First-principles data

Calculations on B3CoV (Cmcm, orthorhombic) with r2SCAN, quasi-harmonic to first order, at constant pressure, with the electrons' part, if any yield a constant-pressure heat capacity Cp at 300 K computed with the r2SCAN functional of 82.0 J/(mol K).
With r2SCAN, quasi-harmonic to first order, at constant pressure, with the electrons' part, if any, we obtain for sulvanite-type Cu3S4Ta a constant-pressure heat capacity Cp at 300 K computed with the r2SCAN functional of 183.2 J/(mol K).
With r2SCAN, quasi-harmonic to first order, at constant pressure, with the electrons' part, if any, we obtain for LiSn3 (F-43m, cubic) a constant-pressure heat capacity Cp at 300 K computed with the r2SCAN functional of 96.4 J/(mol K).
Calculations on Mg3O4V (R-3m, rhombohedral) with r2SCAN, quasi-harmonic to first order, at constant pressure, with the electrons' part, if any yield a constant-pressure heat capacity Cp at 300 K computed with the r2SCAN functional of 150.4 J/(mol K).
Calculations on CuKTe (P6_3/mmc, hexagonal) with r2SCAN+rVV10, quasi-harmonic to first order, at constant pressure, with the electrons' part, if any yield a constant-pressure heat capacity Cp at 300 K computed with the r2SCAN functional of 74.4 J/(mol K).
Calculations on fergusonite NbO4Sm with r2SCAN, quasi-harmonic to first order, at constant pressure, with the electrons' part, if any yield a constant-pressure heat capacity Cp at 300 K computed with the r2SCAN functional of 117.0 J/(mol K).
Calculations on Ir4Zn3Ge (Im-3m) with r2SCAN, quasi-harmonic to first order, at constant pressure, with the electrons' part, if any yield a constant-pressure heat capacity Cp at 300 K computed with the r2SCAN functional of 195.2 J/(mol K).
Calculations on C6FeMg2N6 (P-31m, trigonal) with r2SCAN, quasi-harmonic to first order, at constant pressure, with the electrons' part, if any yield a constant-pressure heat capacity Cp at 300 K computed with the r2SCAN functional of 253 J/(mol K).
Calculations on wurtzite MgS (P63mc) with r2SCAN, quasi-harmonic to first order, at constant pressure, with the electrons' part, if any yield a constant-pressure heat capacity Cp at 300 K computed with the r2SCAN functional of 43.8 J/(mol K). In the lab, MgS (Fm-3m) shows a heat capacity of 45.6 J/(mol K) (298.15 K, evaluated compilation).
Calculations on InNaS2 (R-3m, rhombohedral) with r2SCAN, quasi-harmonic to first order, at constant pressure yield a constant-pressure heat capacity Cp at 300 K computed with the r2SCAN functional of 95.6 J/(mol K).
Calculations on AgKTe (P4/nmm, tetragonal) with r2SCAN+rVV10, quasi-harmonic to first order, at constant pressure, with the electrons' part, if any yield a constant-pressure heat capacity Cp at 300 K computed with the r2SCAN functional of 77.1 J/(mol K).
With r2SCAN+rVV10, quasi-harmonic to first order, at constant pressure, with the electrons' part, if any, we obtain for BaK3SbTe (P-6m2, hexagonal) a constant-pressure heat capacity Cp at 300 K computed with the r2SCAN functional of 155.4 J/(mol K).